DFT results

## Rh12 Sc1 Ti3 (space group #123)
DFT (r2SCAN) results
average Bader volume per Sc atom: 9.2 Å^3
average Bader volume per Ti atom: 8.9 Å^3
average Bader volume per Rh atom: 15.9 Å^3

## Al8 Co2 Sm1 (space group #55)
DFT (r2SCAN) results
Sm 5d contribution to N(E_F) in states per eV per Sm atom: 0.60
Co 3d contribution to N(E_F) in states per eV per Co atom: 0.64
Al 3p contribution to N(E_F) in states per eV per Al atom: 0.18

## Cu1 La2 Mg4 Rh1 (space group #38)
DFT (r2SCAN) results
3d orbital population per Cu atom (occupied states): 9.8
occupied Cu 3d band center relative to the Fermi level: -3.22 eV

## Ga1 Mg1 Ru1 (space group #47), +2.4% biaxial strain in the (100) plane, other dimensions held
DFT (r2SCAN) results
lowest Γ-point phonon frequency excluding acoustic modes (imaginary reported as negative): 139.4 cm⁻¹

## alpha-Ge₃N₄, +3.6% biaxial strain in the (11-20) plane
DFT (PBEsol) results
remark: without LO-TO splitting
ω_max(Γ): 833 cm⁻¹
observed: unstrained Ge3N4 (Fd-3m): highest zone-centre phonon = 856 cm⁻¹ (powder, Raman spectroscopy)

## Mg1 O6 Pt1 Sr3 (space group #167), vacant strontium site (Va_Sr)
r²SCAN with HSE06 band edges results
remark: further charges may be stable
full width at half maximum of the emission band at room temperature for electron capture at charge -1: 0.55 eV

## Pt2Cu3Au2 (space group C2/m)
DFT (r2SCAN) results
DOS(E_F) (with SOC): 0.38 per eV per atom

## P2 Ti1 Y1 (space group #166)
PET-MAD-S 1.6 (machine-learned potential) results
C44: 87.40 GPa
Poisson's ratio (Voigt–Reuss–Hill average): 0.241
isotropic aggregate V_P: 6.561 km s⁻¹
transverse acoustic velocity v_T in polycrystalline form: 3.833 km s⁻¹
θ_D from the mean sound velocity: 475.6 K

## Ge3 Hf3 Ni1 (space group #12)
DFT (r2SCAN) results
magnetic moment: 0.00 Bohr magnetons per atom

## B2 Ca1 Mn1 O6 (space group #148), (011̄2) slab, terminated by half a plane of O, with B, O, half a plane of O and CaMn beneath, from the bulk band edges
r²SCAN+U results
surface ionization potential: 7.80 eV

## Ac1 Bi3 Mg3 (space group #148)
r²SCAN+rVV10 results
energy above the convex hull: 0.0 meV/atom
cohesive energy per atom: 3.02 eV/atom
density: 6.54 g cm⁻³
spin-orbit-corrected formation energy per atom: -0.577 eV/atom

## Ta3Pd2 (space group I4/mmm), +2% biaxial strain in the (001) plane
EAM (force field) results
lowest Γ-point phonon frequency excluding acoustic modes (imaginary reported as negative): 87.28 cm⁻¹

## B2 Fe1 Ru5 Zr2 (space group #127)
DFT (r2SCAN) results
modulus of rigidity: 130 GPa
Young's modulus of elasticity: 332 GPa
Poisson coefficient: 0.28
density: 9.62 g cm⁻³
B: 247 GPa
universal anisotropic index: 0.06

## Cu2HgIn2S5 (space group Cm), La on Hg's site
hybrid DFT (HSE06) results
(0/1+) defect level above the top of the valence band: 0.74 eV
(0/1+) defect level below the bottom of the conduction band: 0.00 eV

## K3CaNi2F9 (space group P-3m1)
hybrid DFT (HSE06) results
computed VBM–CBM gap: 6.55 eV

## Bi2 O4 Sr1 (space group #12)
HSE06+D3(BJ) results
computed largest gap near E_F: 3.759 eV
computed energy gap between occupied and unoccupied states: 3.759 eV

## Na2CrPa2Se6 (space group P-1)
r²SCAN+rVV10 results
absolute local spin moment on Cr including SOC: 3.58 μ_B
absolute local spin moment on Pa including SOC: 0.84 μ_B

## Mo1 Ta1 Ti2 W2 (space group #38)
DFT (PBEsol) results
average volume per atom: 16.0 Å3/atom

## Hf1 Si1 Y2 (space group #12)
DFT (r2SCAN) results
maximum local magnetic moment: 0.36 μ_B
saturation magnetic polarisation J_s: 0.00 T
spin polarization ratio at the Fermi energy (absolute value): 0.00 %

## F1 Li1 O3 S1 (space group #12)
the Bethe-Salpeter equation for an X-ray absorption spectrum (on r²SCAN's bands) results
F K-edge XANES first-peak cross section (BSE): 3.22 Mb

## In4 Pt1 Yb1 (space group #63)
DFT (r2SCAN) results
interband ε_2 at 0.5 eV: 113
interband ε_2 at 0.75 eV: 54
interband ε_2 at 1 eV: 34
interband ε_2 at 1.25 eV: 29
interband ε_2 at 1.5 eV: 31
interband ε_2 at 2 eV: 26

## In2 N1 P1 (space group #8), neutral vacant indium site (Va_In) (site 5 of 6), 36-atom cell
WC results
remark: doubtful: the moment doesn't fit the electron count, so bands are partly filled on this k-mesh
cell spin magnetic moment: 2.184 μ_B
largest on-site spin moment: 0.602 μ_B

## Hf1 Mg2 N4 Sn1 (space group #10)
DFT (r2SCAN) results
hole effective mass at 8° from [101]: 0.66 m₀
hole effective mass along [010]: 1.1 m₀
hole effective mass at 7° from [101̄]: 1.9 m₀

## Fe2 La1 O7 Sr2 (space group #139)
r²SCAN+U results
reflectance at 450 nm: 17 %
reflectance at 550 nm: 13 %
reflectance at 633 nm: 10 %
reflectance at 650 nm: 8 %

## BaInAl2Ge (space group Imm2)
DFT (PBEsol) results
computed VBM–CBM gap: 0.00 eV

## In1 La1 Mg1 Sr1 (space group #216)
DFT (r2SCAN) results
modulus of rigidity: 21.0 GPa
Young's modulus of elasticity: 52.6 GPa
Poisson coefficient: 0.25
density: 4.66 g cm⁻³
B: 35.0 GPa
universal anisotropic index: 1.5

## Sr3Cr2O7 (space group I4/mmm)
r²SCAN+U results
maximum local magnetic moment: 1.64 μ_B
saturation magnetic polarisation J_s: 0.00 T
lowest energy among non-FM spin configurations, referenced to FM: -45 meV per magnetic atom

## C7 Si9 (space group #156), at 4 GPa
DFT (LDA) results
computed VBM–CBM gap: 0.00 eV

## Ag₂BaS₂(0001) covered by TiRu(111)
r²SCAN+rVV10 results
remark: this method failed a lab check: work of separation
work per unit area to separate the interface into two free surfaces: 2.68 J m-2

## Co5 Ga7 La1 (space group #44)
r²SCAN+SOC results
anisotropy constant K: 0.22 MJ/m³
magnetocrystalline anisotropy (MCA): 0.051 meV per magnetic atom
μ₀H_K: 1.2 T
magnetic hardness parameter: 1.13
theoretical maximum energy product: 42 kJ/m³
spin contribution to the magnetization: 0.46 T

## Au2 Nb3 (space group #139)
DFT (r2SCAN) results
interband ε_2 at 0.5 eV: 111
interband ε_2 at 0.75 eV: 51
interband ε_2 at 1 eV: 31
interband ε_2 at 1.25 eV: 27
interband ε_2 at 1.5 eV: 33
interband ε_2 at 2 eV: 24

## TiTa4Nb (space group P-3m1)
DFT (r2SCAN) results
average Bader charge of Ti: 1.02 e
average Bader charge of Ta: -0.26 e
average Bader charge of Nb: 0.03 e